Calculations on LiVCl4 (P-1) with r²SCAN+U+rVV10 shifted to the HSE06 gap yield a theoretical onset energy in excess of the band gap E_g of 0.08 eV, a lowest photon energy with direct absorption coefficient α_dir ≥ 10 μm⁻¹ of 3.73 eV, an absorption coefficient at 589 nm from direct transitions of 0.00 per μm and an ideal PCE at 0.5 μm absorber thickness (direct transitions only) of 4.7 %.
With HSE06 hybrid DFT, we obtain for Ge on the Pb site (GePb) in Sr4HgPb2 (R-3m) (1 in every 8 substituted) (remark: doubtful: it includes the strain energy of another functional's geometry) a substitutional energy of 0.29 eV.
Calculations on La3Pd4Ga4 (Immm) with r2SCAN meta-GGA yield an electronic DOS at the Fermi energy of 0.69 per eV per atom.
Calculations on a (101) slab of SrZnPF (P4/nmm) (Sr termination above ZnF) with r2SCAN meta-GGA yield a direction-averaged surface stress (tensile positive) of 0.3 N/m.
Calculations on PbLuCuS3 (Cmcm) with r²SCAN shifted to the HSE06 gap yield an a-axis refractive index at 589 nm of 3.21, a real part of the refractive index for E ∥ b at 589 nm of 3.11 and an index of refraction for c-polarized light (589 nm) of 3.09.
Calculations on La8Co4In (C2/m) with r2SCAN meta-GGA yield a B_0 of 39 GPa.
With r2SCAN meta-GGA, we obtain for Sc4RuTe (P21/m) an interband contribution to ε_2 at 3 eV of 15 and an interband contribution to ε_2 at 5 eV of 7.9.
With r²SCAN+rVV10, we obtain for Hg2Sn3S8 (C2/m) a layer exfoliation energy of 22.7 meV Å⁻², an exfoliation energy per atom of 86 meV per atom and a single-layer ionisation potential of 6.36 eV.
Calculations on CoZn3 (I4/mmm) with r2SCAN meta-GGA yield a B_0 of 131 GPa.
Calculations on LuScIn (P4/nmm) with r²SCAN+SOC yield a mean atomic volume of 25.7 Å³ per atom.
Calculations on NaBa3RhO6 (R-3c) with r2SCAN meta-GGA yield a fractional change in magnetic moment per fractional change in volume of 0.08 and a K of 90.9 GPa.
Calculations on P63/mmc WB2(0001) on Pm-3m Sc3InN(111) with r²SCAN+rVV10 yield a work of separation of 5.10 J/m2, a shortest distance across the interface of 2.47 Å and a Φ(WB2) − Φ(Sc3InN) of 2.30 eV.
With r²SCAN+rVV10 with HSE06 band edges, we obtain for CuGaO2 (01-12) deposited on MgO (100) a valence band offset of CuGaO2 with respect to MgO of 2.12 eV and a conduction band offset of CuGaO2 with respect to MgO of -2.13 eV.
With MGGAC, we obtain for Mn substituting for Mg in post-perovskite MgGeO3 (Cmcm) (1 in 6) a net spin magnetisation per cell of 4.998 Bohr magnetons and a largest atomic spin magnetic moment of 4.563 Bohr magnetons.
Calculations on P on the N site (PN) in β-Si3N4 (6h site at (0.33, 0.3, 0.25)) with r²SCAN with HSE06 band edges (remark: further charges may be stable) yield an unpaired electron number in the q = +2 state of 0.00, an unpaired electron number in the q = +1 state of 1, an unpaired electron number in the q = 0 state of 0.00 and an unpaired electron number in the q = -2 state of 0.00.
Calculations on CsMoH2Cl8 (P-1) with r²SCAN+U+rVV10 shifted to the HSE06 gap yield a theoretical onset energy in excess of the band gap E_g of 0.51 eV, a lowest photon energy with direct absorption coefficient α_dir ≥ 10 μm⁻¹ of 2.21 eV, an absorption coefficient at 589 nm from direct transitions of 6.7 per μm and an ideal PCE at 0.5 μm absorber thickness (direct transitions only) of 19.7 %.
Calculations on Ba2IrPdN (P4/mmm) with r²SCAN+rVV10 yield a R(450 nm) of 51 %, a R(550 nm) of 46 %, a R(633 nm) of 48 % and a R(650 nm) of 47 %.
With GGA-PBEsol, we obtain for Y2C electride (R-3m) a mean atomic volume of 22.3 Å³ per atom. Experiment gives Y2C (R-3m) a volume of 22.71 Å³/atom (diffraction).
Calculations on Sc6Sb2TeSe3 (C2/m) with r2SCAN meta-GGA yield an ε′(633 nm) of 2.4 and an ε_2 at 633 nm of 7.6.
Calculations on Mo2RhAl9 (P312) with GGA-PBEsol yield a B_0 of 141 GPa.
With r2SCAN meta-GGA, we obtain for Ba2Fe5Ge4 (P-1) a Ge 4p PDOS per atom integrated over occupied states of 3.6 and a Ge 4p-band center vs. E_F (occupied states) of -2.52 eV.
Calculations on Rb2Yb2SbAs (P4mm) with r²SCAN with spin–orbit coupling yield a r²SCAN energy gap with spin-orbit interaction of 0.00 eV.
Calculations on F on the S site (FS) in HgCd2S3 (Cmc21) (Wyckoff site 4a, (x, y, z) = (0, 0.17, 0.62), atomic chemical potentials minimizing the defect formation energy) with r²SCAN+rVV10 with HSE06 band edges yield a formation energy E_f of the defect with charge +1 for a Fermi level at the top of the valence band of -0.18 eV and a formation energy E_f of the defect with charge -1 for a Fermi level at the top of the valence band of 2.59 eV.
Calculations on interstitial H in Tl3SbS3 (R3m) with r²SCAN+rVV10 with HSE06 band edges yield a (1-/1+) transition level above the valence band of 1.36 eV and a (1-/1+) transition level below the conduction band of 0.57 eV.